[r2SCAN+rVV10 with HSE06 band edges] LuPd (111) on MgPSe₃ (0001) (remark: this method failed a lab check: a barrier's change between two metals on one substrate): n-type Schottky barrier = 0.901 eV, p-type Schottky barrier = 2.10 eV
[hybrid DFT (HSE06)] HfZrO4 (space group Pc), Ga on Hf's site next to Sc on Hf's site, an ordered alloy: metastable transition level ε(1−/2−) measured from the VBM = 1.15 eV, metastable transition level ε(1−/2−) measured down from the CBM = 4.44 eV, metastable transition level ε(2−/3−) measured from the VBM = 5.54 eV, metastable transition level ε(2−/3−) measured down from the CBM = 0.04 eV
[HSE06+D3] Cl (space group R-3m) (remark: doubtful: two programs disagree under rVV10): calculated Eg (direct) = 3.642 eV
[r2SCAN+rVV10 with HSE06 band edges] SnO2-terminated cubic perovskite-structured BaSnO₃ (001) with a Ru (0001) overlayer: n-type Schottky barrier = -0.11 eV
[DFT (r2SCAN)] wurtzite-derived Zn₃MoN₄: density = 5.97 g cm⁻³, energy relative to the most stable decomposition products = -128 meV per atom, cohesive energy per atom = 4.01 eV per atom
[hybrid DFT (HSE06)] CuInSeS (101) (space group I2₁2₁2₁, #24), terminated by S over In, from the bulk band edges: E_vac − E_VBM = 5.9 eV
[the bands' velocities (r2SCAN, with PBEsol's spin-orbit correction)] AuPb2Sn (space group I-42m): plasma energy ħω_p (r2SCAN) = 3.43 eV
[DFT (r2SCAN)] La₂PtGa₃ (space group Pmm2, #25): interband ε2 at 0.5 eV = 59, interband ε2 at 0.75 eV = 50, interband ε2 at 1 eV = 35, interband ε2 at 1.25 eV = 28, interband ε2 at 1.5 eV = 20, interband ε2 at 2 eV = 11
[r2SCAN+rVV10] Pt (100)/RbHgF₃ (100) interface (remark: this method failed a lab check: work of separation): work of interfacial separation = 1.68 J m-2
[r2SCAN+rVV10] Hg₃HfSe₂Cl₆ (space group P3̄m1, #164): ηQ(Hf) = 0.00, EFG tensor eigenvalue Vzz for Se = -11.0 ×10²¹ V/m², ηQ(Se) = 0.00
[DFT (r2SCAN)] HfIn₂ (space group Cmmm, #65): enthalpy of formation = -0.2 eV per atom
[r2SCAN with HSE06 band edges] BeSeO₃·H₂O (space group P2₁2₁2₁, #19), S-for-O substitution, position 4a, x/a = 0.21, y/b = 0.83, z/c = 0.88: E_ZPL (electron capture, initial charge +1) = 5.13 eV, structural relaxation energy after a defect of charge +1 captures an electron = 0.79 eV, ⟨ħω⟩ (e⁻ capture, initial q = +1) = 93 meV, classical barrier for nonradiative electron capture in the +1 charge state = 5.97 eV, free-to-bound emission peak (radiative electron capture, initial q = +1) = 4.34 eV, emission linewidth at 300 K for electron capture by the +1 charge state = 0.66 eV
[HSE06+D3] ferrocene (C₁₀H₁₀Fe) (space group P2₁/c, #14), at 1 GPa: unit-cell edge length a = 5.589 angstrom, length of lattice vector b = 7.923 angstrom, c-axis lattice parameter = 9.749 angstrom, density = 1.734 g cm⁻³, average nearest-neighbour interatomic distance = 1.123 angstrom, minimum first-shell distance around Fe = 2.037 angstrom
[hybrid DFT (HSE06)] scandium disilicide (space group Cmcm, #63), lattice parameters set to ScGe₂ values: mean density of states in a window of roughly ±0.2 eV centred on EF = 0.324 states/eV per atom
[r2SCAN+rVV10] BiOAt (space group P4/nmm, #129): volume = 26 A^3/atom
[PET-OMat-S (machine-learned potential)] PdMnO2 (space group R-3m): min. optical phonon freq. at Γ (imag. as negative) = -203.4 1/cm
[DFT (r2SCAN)] ScWMo (space group Imma, #74): R at λ = 450 nm = 62 %, R at λ = 550 nm = 66 %, R at λ = 633 nm = 62 %, R at λ = 650 nm = 61 %
[r2SCAN+rVV10 with HSE06 band edges] strontium trisulfide (space group Aea2, #41), Cl-for-S substitution, Wyck. 8b, frac. coords. 0.14 0.17 0.64 (remark: further charges may be stable): E_ZPL (electron capture, initial charge 0) = 1.75 eV, structural relaxation energy after a defect of charge 0 captures an electron = 0.50 eV, ⟨ħω⟩ (e⁻ capture, initial q = 0) = 28 meV, lower bound on the electron–phonon coupling strength (Huang–Rhys S) for electron capture at defect charge 0 = 18.0, classical barrier for nonradiative electron capture in the 0 charge state = 0.79 eV, free-to-bound emission peak (radiative electron capture, initial q = 0) = 1.25 eV
[PBEsol+DMFT at 600 K with a fixed double counting, paramagnetic] Fe₈BeB₁₅ (space group P1, #1), double counting: fixed, bands: pbesol, kelvin: 600: PM-state E_gap (DMFT) = 0.0 eV, effective mass enhancement from dynamical mean-field theory = 1.29, DMFT-calculated electronic heat capacity coefficient per f.u. = 38.4 mJ/(mol K²), largest dynamically screened local magnetic moment along a single axis in the paramagnetic phase (DMFT) = 0.18 Bohr magnetons, largest instantaneous local magnetic moment along one axis from DMFT = 1.67 Bohr magnetons
[DFT (r2SCAN)] La2Pt3AuZn4 (space group P-4m2): interband ε2 at 3 eV = 10, interband ε2 at 5 eV = 5.4
[DFT-PBEsol] B₃Si (space group Imma, #74), Be-for-B substitution (site 1 of 4), substituted fraction x = 1/48: calculated largest energy gap near the Fermi level = 0.952 eV, calculated energy separation between the highest filled and lowest empty states = 0.000 eV; vs expt.: undoped B3Si (Imma): band gap = 2.0 eV (diffuse reflectance)
[DFT (r2SCAN)] Ta₃Mo₅ (space group Immm, #71): enthalpy of formation = -0.2 eV per atom
[DFT (r2SCAN)] Zr₂CoNi₃Si₄ (space group P4̄m2, #115): bulk modulus = 186 GPa
[DFT (r2SCAN)] α-quartz silicon dioxide, F interstitial migration, 1- charge state: migration energy barrier along the [0 0 1] direction = 0.28 eV, upper limit on E_mig for 3D diffusion = 0.34 eV
[r2SCAN+rVV10] CoSi (110)/CsAu (110) interface (remark: this method failed a lab check: work of separation): work of interfacial separation = 1.03 J m-2
[hybrid DFT (HSE06)] WMoS4 (space group Amm2), S on Mo's site: transition level ε(0/1−) measured from the VBM = 0.80 eV, transition level ε(0/1−) measured down from the CBM = 0.73 eV, transition level ε(1−/2−) measured from the VBM = 1.43 eV, transition level ε(1−/2−) measured down from the CBM = 0.10 eV
[r2SCAN+U] Mg₄NiMn₃O₈ (space group R3̄m, #166): magnetization M = 0.0 μB per atom
[r2SCAN+SOC] Cs₃RbAu₂P₂ (space group Pm, #6): volume = 34 A^3/atom
[DFT (r2SCAN)] Sc₆Si₂PSe₃ (space group C2/m, #12): Se 4p orbital occupancy per atom = 4.8, selenium 4p band centre (filled states only, Fermi level at zero) = -4.44 eV
[r2SCAN with HSE06 band edges] orthorhombic Sr₂ScGaO₅, Mg-for-Ga substitution, in the growth limit that most favours this defect (remark: further charges may be stable): E_f(q = +1, EF = E_VBM) = 1.88 eV, E_f(q = -1, EF = E_VBM) = 1.83 eV
[DFT (r2SCAN)] PdAg₄Zn₁₅ (space group P4/mmm, #123): nearest-neighbour Pd–Zn distance = 2.68 angstrom, distance between nearest zinc atoms = 2.68 angstrom, nearest-neighbour Ag–Zn distance = 2.74 angstrom
[DFT (r2SCAN)] Nb₃W₂Mo₄ (space group P3̄m1, #164): enthalpy of formation = -0.1 eV per atom